First-principles data

r²SCAN predicts that KReCl6 (space group Fm-3m) has a formation energy from the elements of -1.08 eV/atom.
B3LYP predicts that RbBi2 (space group Fd-3m) has a formation energy from the elements of -0.26 eV/atom.
r²SCAN+U predicts that Li5Ti2V5O12 (space group P1) has a formation energy from the elements of -2.58 eV/atom.
PET-MAD-S 1.6 (machine-learned potential) gives InSbS2 (space group P2/m) a formation energy from the elements of -0.46 eV/atom.
r²SCAN gives Co6C9Te8 (space group P-3m1) a formation energy from the elements of -0.01 eV/atom.
r²SCAN predicts that MnCu5Al (space group P4/mmm) (remark: not the ground state) has a formation energy from the elements of 0.08 eV/atom.
MACE-MPA-0 (machine-learned potential) gives Mg3WRh4 (space group I4/mmm) a formation energy from the elements of -0.45 eV/atom.
r²SCAN gives Sc3RuSi3 (space group C2/m) a formation energy from the elements of -0.91 eV/atom.
mBEEF predicts that TaTi4Al5 (space group P4/mmm) (remark: doubtful: it includes the strain energy of another functional's geometry) has a formation energy from the elements of -0.41 eV/atom.
r²SCANh gives Zn16Ti7SnO32 (space group C2) a formation energy from the elements of -2.31 eV/atom.
r²SCAN+SOC gives Pt3Rh (space group P63/mmc) a formation energy from the elements of 0.05 eV/atom.
r²SCAN predicts that WTaAl2 (space group Cmmm) has a formation energy from the elements of -0.09 eV/atom.
r²SCAN+D3(BJ)-ATM predicts that MgScSn2 (space group P4/mmm) has a formation energy from the elements of -0.43 eV/atom.
LDA gives LiAlSe2 (space group I-42d) (remark: doubtful: it includes the strain energy of another functional's geometry) a formation energy from the elements of -1.07 eV/atom.
r²SCAN predicts that Pt2Cu2P (space group Ccc2) has a formation energy from the elements of -0.27 eV/atom.
HSE06 predicts that PbZnSe2 (space group P4/mmm) (remark: doubtful: it includes the strain energy of another functional's geometry) has a formation energy from the elements of -0.40 eV/atom.
LDA predicts that a 2D sheet of NbMoSe3Te (space group Pmn21) (1L) (remark: doubtful: it includes the strain energy of another functional's geometry) has a formation energy from the elements of -0.60 eV/atom.
BEEF-vdW predicts that HoTeH (space group P-6m2) (remark: not the ground state) has a formation energy from the elements of -0.93 eV/atom.
r²SCAN gives ZnZr6N4 (space group Cmcm) a formation energy from the elements of -1.51 eV/atom.
In the lab, Cu2Sb (P4/nmm) shows a formation enthalpy of -12 kJ/mol (thermochemical compilation). r²SCAN+rVV10 predicts that Cu2Sb (space group P4/nmm) has a formation energy from the elements of 0.02 eV/atom.
r²SCAN+rVV10 predicts that TlNb3O6 (space group R-3) has a formation energy from the elements of -2.38 eV/atom.
r²SCAN predicts that MgRu4Ga12 (space group Amm2) has a formation energy from the elements of -0.32 eV/atom.
r²SCAN+rVV10 predicts that Ba3BPS7 (space group Pnma) has a formation energy from the elements of -1.60 eV/atom.
r²SCAN gives MnPt5 (space group C2/m) a formation energy from the elements of -0.32 eV/atom.